DFT results

| Formula | Space group | System | Functional | Remark | Result | expt. |
|---|---|---|---|---|---|---|
| orthorhombic TaMoCo2 | Pmmm | - | PBEsol | - | ΔEf -0.1 eV atom⁻¹ | - |
| I4/mmm Ca4P2O(001) on Ia-3 Lu2O3(100) | - | - | r2SCAN+rVV10 with HSE06 band edges | - | valence band offset of the film with respect to the substrate 3.42 eV; conduction band offset of the film with respect to the substrate -0.26 eV | - |
| monoclinic Rb4BeBr6 | Cm | - | r2SCAN+rVV10 | - | hull distance 59 meV per atom; E_coh 3.21 eV atom⁻¹; ρ_calc 3.52 g cm⁻³ | - |
| cubic NaUO3 | Pm-3m | - | PBEsol | - | ρ_calc 6.663 g cm⁻³; average distance from each atom to its closest neighbor 2.303 angstrom; lattice parameter a 4.254 angstrom; average of the 12 shortest interatomic distances from the Na site 3.008 angstrom | NaUO3 (orthorhombic CaTiO3 type, Pnma): density = 7.2 g/cm³ (X-ray density, X-ray powder diffraction) |
| monoclinic CdP4 | P2_1/c | - | SCAN | - | atomic volume 21 Å^3/atom | volume = 20.67 Å³/atom (diffraction) |
| type-I clathrate Si | Pm-3n | at 600 K | r2SCAN | - | cubic force at classical thermal amplitudes (% of harmonic) 21; 4ph percentage of the scattering rate of heat-carrying modes 10; coherences' conductivity κC as a percentage of total lattice thermal conductivity 2 | - |
| cubic MgHfPtPd | F-43m | (110) surface plane, d_slab = 4.6 Å | r2SCAN+SOC | doubtful: it includes the strain energy of another functional's geometry | E_surf 1.5 J m-2 | - |
| Zr2I3Br3 | P-62m | - | r2SCAN+rVV10 shifted to the HSE06 gap | - | photon energy hν at the 10 per micron onset of direct absorption 1.39 eV; η_max of an ideal 0.5 μm thick solar cell (direct transitions only) 19.8 % | - |
| Ba2MgB6O12 | R-3 | (10-11) surface, ending in O over O and 2 B, from the bulk band edges | HSE06 | - | VBM depth below vacuum 7.9 eV | - |
| CdS | P63mc | Li on Cd's site, site 2b at 1/3 2/3 0.25, in the growth that favours it most | r2SCAN+rVV10 with HSE06 band edges | further charges may be stable | E_form at the VBM (q = +1) 1.07 eV; E_form at the VBM (q = -1) 1.52 eV | - |
| PbZrO3/PbZr0.5Ti0.5O3 interface, coherently strained to (001)-oriented PbZr0.5Ti0.5O3 | - | - | a dielectric-dependent hybrid+SOC | - | valence band offset of the first layer with respect to the second layer -0.015 eV; calculated band gap of the first layer 3.359 eV; calculated band gap of the second layer 3.160 eV | - |
| tetragonal ZrMn4Ga8 | I4/mmm | - | r2SCAN | - | atomic volume 15 Å^3/atom | - |
| rhombohedral CsNaSn2O3 | R32 | - | r2SCAN | - | hydrogenic acceptor ionization energy EA 104.2 meV; effective acceptor Bohr radius aA 8.6 angstrom; static permittivity εs in the screened Coulomb potential of a point charge 8.3 | - |
| La3Ga4Al7 | C2/m | - | r2SCAN | - | K0 74 GPa | - |
| cubic RhNiZnGa | F-43m | ε_biax = +1.2% in the (110) plane | MACE-MPA-0 (machine-learned potential) | - | atomic volume 13 Å^3/atom | - |
| amorphous 52.6GeO2-42.1ZnO-5.3Al2O3 (mol%) | - | - | r2SCAN+rVV10 | a learned potential made the glass | harmonic vibrational heat capacity per unit mass at 500 K 0.617 J/(g K); harmonic vibrational heat capacity per unit mass at 600 K 0.641 J/(g K) | - |